Computed values

1. GaMn2Ta [P4/mmm]: r²SCAN plasma frequency 3.07 eV, r.m.s. Fermi speed 2.99 ×10⁵ m/s, bulk resistivity × electron mean free path 16.7 ×10⁻¹⁶ Ω m², ω_p,min 1.41 eV, largest principal plasma frequency 3.62 eV, electrical resistivity times electron mean free path (ρ·λ) for transport along the best axis 12.2 ×10⁻¹⁶ Ω m²
2. SrBe3O4 [P-62c], interstitial H: r2SCAN with HSE06 band edges transition level (+1/-1) above E_v 3.11 eV, transition level (+1/-1) below E_c 2.61 eV
3. Ag2MgS4Si [I-4]: HSE06 calculated VBM–CBM gap 2.93 eV
4. CuRbSSe2Zr [Cmcm]: r²SCAN average volume per atom 24.3 Å³/atom
5. C5H9N9 [P21/m]: r2SCAN+rVV10 ⟨V_Bader⟩(C) 7.5 Å3, ⟨V_Bader⟩(H) 5.5 Å3, ⟨V_Bader⟩(N) 12.1 Å3
6. LaMn2O12Sr3W2 [P1], at 300 K: r2SCAN+U lattice thermal conductivity κ_L of an individual 100 nm crystallite along the a axis 2.0 W/m-K, κ_L ∥ b (within one 100 nm grain) 1.8 W/m-K, lattice contribution to the thermal conductivity along c within one grain of size 100 nm 2.2 W/m-K
7. CaInMg [P4/nmm], at 2 GPa: LDA (VWN) density of states within about 0.2 eV of the Fermi energy 0.448 states/eV per atom
8. Na(110) on BaF2(111) (fluorite type): r2SCAN+rVV10 (remark: this method failed a lab check: a work of adhesion's change between two substrates) W_sep 0.260 J/m², effective work of adhesion min(W_sep, 2γ_metal) 0.262 J/m², contact angle (CA) 90.1 degrees
9. ZnInGaSe3S [P1], electrons: HSE06 with spin–orbit coupling maximum PF/τ at 300 K 1.8 ×10¹⁰ W/(m K² s), maximum PF/τ at 600 K 4.8 ×10¹⁰ W/(m K² s), maximum PF/τ at 900 K 9.7 ×10¹⁰ W/(m K² s)
10. F7RbSc2 [Cmmm]: a fit to the RPA's screening (on r2SCAN's bands) screening parameter μ 1.43 Å⁻¹
11. Ag2CdSe3SiTe [Cm], at 0.5 GPa: HSE06 calculated VBM–CBM gap 1.22 eV
12. La2MgZn3 [P-3m1]: r²SCAN g(E_F) 0.64 per eV per atom
13. PtRhY [Imma]: r²SCAN total EPC strength λ 0.548, mean free path l_e of conduction electrons at 300 K 3.611 nm
14. Cr4ZrSe8 [P-3m1], +2.25% biaxial strain in the (0001) plane: HSE06 magnetic moment per atom 0.91 Bohr magnetons per atom
15. Sr2Au4SnGe3 [P-4m2]: r²SCAN worst-axis resistivity scaling figure of merit ρ_0 × λ 22.1 ×10⁻¹⁶ Ω m²
16. AgCuAl2Te4 [I-4], (101) surface, ending in Ag over Te, from the bulk band edges: r2SCAN+rVV10 surface ionisation energy 5.05 eV
17. hexagonal CdS(10-10)/SnSe(100) [Pnma] heterointerface: r2SCAN+rVV10 with HSE06 band edges valence band discontinuity ΔE_v (positive if higher in the film) -1.29 eV, conduction band discontinuity ΔE_c (positive if higher in the film) -0.0805 eV
18. AgBa2Cu [Amm2]: r²SCAN principal EFG component V_zz at the Cu site 3.04 ×10²¹ V/m², η_Q(Cu) 0.76, size of the Cu NMR quadrupolar coupling C_Q 16.2 MHz, highest nuclear quadrupole resonance frequency of copper 8.84 MHz, principal EFG component V_zz at the Ag site 6.75 ×10²¹ V/m², η_Q(Ag) 0.72
19. infinite-layer CuO2Sr [P4/mmm], +1.6% biaxial strain in the (001) plane, other dimensions held: PBEsol wavenumber of the lowest-lying optical phonon at the Brillouin zone centre (negative if imaginary) 139.7 cm^-1
20. F6IrTl [R-3]: r²SCAN calculated lowest direct bandgap 0.31 eV, calculated E_g^SOC 0.30 eV
21. RbV5Se8 [C2/m]: r²SCAN plasma frequency 0.51 eV, r.m.s. Fermi speed 1.21 ×10⁵ m/s, bulk resistivity × electron mean free path 258 ×10⁻¹⁶ Ω m², ω_p,min 0.41 eV, largest principal plasma frequency 0.61 eV, electrical resistivity times electron mean free path (ρ·λ) for transport along the best axis 188 ×10⁻¹⁶ Ω m²
22. Br8CaLi2Np [P-1]: r2SCAN+rVV10 m_e* at 2° from c 4.8 m_0, electron m* at 16° relative to [1−10] 30 m_0
23. C14H12N2O3S [P-1]: r2SCAN with spin–orbit coupling band gap E_g including spin-orbit coupling (r2SCAN) 2.54 eV
24. Cl6CsNaPu [P-31c]: r2SCAN+U Cs 5p orbital occupancy per atom 6.0, occupied Cs 5p band center relative to the valence band maximum -6.00 eV, Pu 6d orbital occupancy per atom 2.2, Pu 5f orbital occupancy per atom 4.8, occupied Pu 5f band center relative to the valence band maximum -1.45 eV, Cl 3p orbital occupancy per atom 5.4
25. SSiZr [P4/nmm]: r²SCAN wavelength of the reflectance dip 390 nm, R at the reflectance dip 38 %
26. N3Np2 [Ia-3], Np-237 Moessbauer spectrometry: r²SCAN site-averaged isomer shift δ_IS (rel. to NpAl2) -19 mm/s
27. GdMg [P4/mmm]: r²SCAN average volume per atom 28.3 Å³/atom [experiment: GdMg (Pm-3m): volume 27.96 Å³/atom (diffraction)]
28. AsBaPd [P-6m2]: r2SCAN+rVV10 Ba 5d projected DOS at the Fermi level (states/eV per Ba atom) 0.24, Pd 4d projected DOS at the Fermi level (states/eV per Pd atom) 0.44, As 4s projected DOS at the Fermi level (states/eV per As atom) 0.021, As 4p projected DOS at the Fermi level (states/eV per As atom) 0.69
29. PdSiSrZn2 [Imm2]: r²SCAN Pd–Si nearest-neighbor distance 2.45 Å, Zn–Si nearest-neighbor distance 2.47 Å, Sr–Pd nearest-neighbor distance 3.24 Å
30. CTiZr [C2/m]: r2SCAN+DMFT at 600 K with a fixed double counting share of the density of states projected onto magnetic ions at the poorer gap edge in dynamical mean-field theory (0 if there is no gap or a wide band sets it) 0.00 %
31. γ-B3BiO6, substitutional Be on the B site, site 4e at 0.32 0.66 0.79, in the growth that favours it most: r2SCAN with HSE06 band edges (remark: further charges may be stable) formation energy (charge +1, Fermi level at VBM) 1.88 eV, formation energy (charge 0, Fermi level at VBM) 1.57 eV, formation energy (charge -1, Fermi level at VBM) 2.66 eV
32. RhSnTi [Cm]: r2SCAN with spin–orbit coupling SOC-induced valence-band spin splitting 11 meV, coefficient α of the SOC-induced valence-band spin splitting 0.19 eV Å, conduction-band spin splitting 28 meV